Computed values

## Zr2Ir3Si5 (Ibam)
r²SCAN results
interband ε2 (0.5 eV): 33
interband ε2 (0.75 eV): 20
interband ε2 (1 eV): 18
interband ε2 (1.25 eV): 18
interband ε2 (1.5 eV): 17
interband ε2 (2 eV): 19

## alpha-quartz GeO2 (P3121), Al on Ge's site next to Al on Ge's site
HSE results
net spin moment (charge -1): 1 μB
net spin moment (charge -2): 0 μB

## Al$_3$SbAs$_2$ (P$\bar{3}$m1)
rVV10 results
formation energy: -0.09 eV/atom

## CoSnAs (P2$_1$/c)
r²SCAN results
plasma frequency: 3.10 eV
rms Fermi velocity: 3.80 ×10⁵ m/s
resistivity times mean free path: 21.1 ×10⁻¹⁶ Ω m²
lowest plasma frequency: 2.34 eV
highest plasma frequency: 3.50 eV
resistivity times mean free path along best axis: 16.7 ×10⁻¹⁶ Ω m²

## glassy Hf$_{0.82}$Sc$_{0.13}$Mg$_{0.05}$O$_{1.885}$
r²SCAN+rVV10 results
remark: a learned potential made the glass
Cahill-Pohl minimum thermal conductivity at 300 K: 0.95 W/(m K)
Cahill-Pohl minimum thermal conductivity at high temperature: 1.1 W/(m K)
longitudinal speed of sound: 4.93 km/s
transverse speed of sound: 2.60 km/s

## Rh2O3(II)-type In$_2$O$_3$
r²SCAN results
gap slope with pressure: 35.7 meV/GPa
calculated gap slope with log volume: -6.56 eV
calculated least direct gap slope with log volume: -6.18 eV
hydrostatic bulk modulus: 183 GPa
expt.: In2O3 (Ia-3): bulk modulus = 184 GPa (powder, synchrotron XRD in diamond anvil cell at room temperature)

## ScFePd$_6$ (Fm$\bar{3}$m)
r²SCAN results
electrons per atom (filled shells, Sc 3d): 1.7
band centre from the Fermi level (filled shells, Sc 3d): -2.97 eV
electrons per atom (filled shells, Fe 3d): 6.3
band centre from the Fermi level (filled shells, Fe 3d): -4.15 eV
electrons per atom (filled shells, Pd 4d): 9.3
band centre from the Fermi level (filled shells, Pd 4d): -2.86 eV

## CaZrO$_3$(010) [Pnma] deposited on ZrO$_2$(001) [P4$_2$/nmc]
r²SCAN+rVV10 with HSE06 band edges results
valence offset (film less substrate): 0.171 eV
conduction offset (film less substrate): 0.112 eV

## TiFe$_6$Ga$_6$ (Immm)
r²SCAN results
electrons per atom (filled shells, Ti 3d): 2.9
band centre from the Fermi level (filled shells, Ti 3d): -1.69 eV
electrons per atom (filled shells, Fe 3d): 6.8
band centre from the Fermi level (filled shells, Fe 3d): -2.63 eV
electrons per atom (filled shells, Ga 4s): 1.2
band centre from the Fermi level (filled shells, Ga 4s): -6.82 eV

## Ce6MnSi2S14 (P3)
r²SCAN shifted to the HSE06 gap results
refractive index at long wavelengths: 2.42
electronic permittivity: 5.83
refractive index at 589 nm: 2.55
birefringence at long wavelengths: 0.000
birefringence at 589 nm: 0.020
onset of direct absorption at 1 per μm: 2.40 eV

## Al$_8$C$_3$N$_4$ (R$\bar{3}$m)
HSE06+SOC results
undoped Seebeck coefficient with scattering by density of states (300 K): -8 μV/K
undoped Seebeck coefficient with scattering by density of states (600 K): -46 μV/K
undoped Seebeck coefficient with scattering by density of states (900 K): -67 μV/K

## Zr2CuSb (P21/m)
r²SCAN results
colour CIELAB (L*): 72
colour CIELAB (a*): 1
colour CIELAB (b*): 2
colour CIELAB (C*): 2

## LaAsTe(101) [Pnma] on top of SrSe(100) [Fm$\bar{3}$m]
r²SCAN+rVV10 results
work of separation: 0.419 J/m²
shortest distance across: 3.18 Å
interface dipole: 0.539 eV

## LiRhO2 (Fd-3m), holes
r²SCAN+SOC results
remark: The undoped crystal's own electrons and holes change the coefficient by 10 μV/K or more up to 10¹⁸ per cm³ at 900 K, and the second set's often at heavier doping and lower temperature too. Those values hang on the gap, and on giving electrons and holes the same relaxation time. r2SCAN usually makes a gap too narrow. HSE06 gives these bands a gap of 3.38 eV; The holes are so heavy that they may hop rather than move in bands, which the calculation assumes
Seebeck coefficient at 600 K (doping 1e+18 per cm³): 919 μV/K
Seebeck coefficient at 600 K (doping 1e+19 per cm³): 721 μV/K
Seebeck coefficient at 600 K (doping 1e+20 per cm³): 522 μV/K
Seebeck coefficient at 600 K (doping 1e+21 per cm³): 325 μV/K

## La$_3$AuAl$_3$Ge$_2$ (P$\bar{6}$2m)
r²SCAN results
states at Fermi level with spin-orbit coupling: 0.48 per eV per atom

## SrZnOSe (P6$_3$mc)
r²SCAN results
electron Frohlich coupling: 1.05
electron polaron binding: 39 meV
electron polaron mass: 0.26 m_e
hole Frohlich coupling: 2.03
hole polaron binding: 77 meV
hole polaron mass: 1.5 m_e

## Zn$_2$AlBiO$_6$ (R3), -3% biaxial strain in the (11-20) plane, other dimensions held
HSE results
calculated smallest direct gap: 2.747 eV

## Ag$_3$PuI$_2$F$_6$ (C2/m)
r²SCAN results
formation energy: -2.01 eV/atom

## BaSiS$_3$ (C2/c)
HSE results
calculated least direct gap: 3.93 eV
calculated band gap with spin-orbit coupling: 3.83 eV

## La2ZnFeO6 (R-3)
r²SCAN+U results
remark: without LO-TO splitting
highest zone-center phonon: 627 cm-1

## RbTl$_3$I$_4$ (Cmmm)
r²SCAN results
remark: doubtful
hole mass (harmonic mean over directions): 0.440 m_e

## 1L-WSe$_2$ supported on Ti$_3$C$_2$Cl$_2$
r²SCAN+rVV10 results
unrelaxed work of separation: 0.272 J/m²
spacing: 3.45 Å
work function of the contact: 4.52 eV
change of vacuum level on adding the sheet: 0.0777 eV

## Hf2Ga2N (P1)
r²SCAN results
density: 11.20 g/cm³
energy above competing phases: 73 meV/atom
cohesive energy: 5.63 eV/atom
states at Fermi level: 0.30 per eV per atom

## HfZrCSe (P$\bar{6}$m2)
GGA-PBEsol results
formation energy: -1.29 eV/atom